## RhGeTe3 [R-3], Ge vacancy, in the growth that favours it most
r2SCAN+rVV10 with HSE06 band edges results
remark: further charges may be stable
formation energy for E_F in the middle of the band gap: 0.61 eV

## M'-YTaO4 [P2/c], +3.6% shear strain between [010] and [001]
DD-r2SCANH results
calculated band gap: 6.67 eV
experiment: unstrained YTaO4 (P2/c): band gap 5.1 eV (powder, absorption edge and luminescence excitation)

## CaTi4O9 [P4/n], free carriers (electrons)
r2SCAN + SOC results
Seebeck coefficient at 900 K and a carrier concentration of 1e+18 cm⁻³: -720 μV/K
Seebeck coefficient at 900 K and a carrier concentration of 1e+19 cm⁻³: -522 μV/K
Seebeck coefficient at 900 K and a carrier concentration of 1e+20 cm⁻³: -324 μV/K
Seebeck coefficient at 900 K and a carrier concentration of 1e+21 cm⁻³: -128 μV/K

## Ge (germanium), Ga_{Ge}-Ga_{Ge}
HSE06 results
(1−/2−) defect level below the bottom of the conduction band: 0.48 eV

## C14H8Cl4K2O5 [C2/c]
r2SCAN+rVV10 results
compression modulus: 18 GPa

## TaRh2 [Cmmm], +0.8% biaxial strain in the (001) plane
PET-OMAD-S (machine-learned potential) results
mean atomic volume: 14.8 Å^3/atom

## SrMoF6 [I4/m], +1% uniaxial strain along [110]
MACE-MPA-0 (machine-learned potential) results
lowest optical-branch frequency at the BZ center (negative for an imaginary mode): 23.87 1/cm

## K4CuSi2O7 [P-1]
r²SCAN results
ΔE_hull: 13 meV atom⁻¹
atomization energy per atom: 4.88 eV atom⁻¹
density: 2.75 g/cm³

## Mg3SSe2 [P3m1]
PET-OMAD-S+D3(BJ) (machine-learned potential) results
ΔH_f: -1.27 eV atom⁻¹

## ZnIn2GeN4 [I-42m]
r²SCAN results
highest LO frequency of the IR-active modes: 715 1/cm

## Sr3CaO4 [Pm-3m]
r2SCANh results
calculated direct band gap: 4.66 eV
calculated band gap in the presence of spin-orbit coupling: 4.63 eV
density: 4.66 g/cm³
energy above the lowest-energy combination of other phases: 37 meV atom⁻¹

## Cs2SO4 (caesium sulphate) [Pnma], F_{O} defect, site 4c at 0.44 0.25 0.59, in the growth that favours it most
r2SCAN with HSE06 band edges results
E_f(q = +1, E_F = E_VBM): -2.01 eV
E_f(q = 0, E_F = E_VBM): 0.98 eV
E_f(q = -1, E_F = E_VBM): 4.91 eV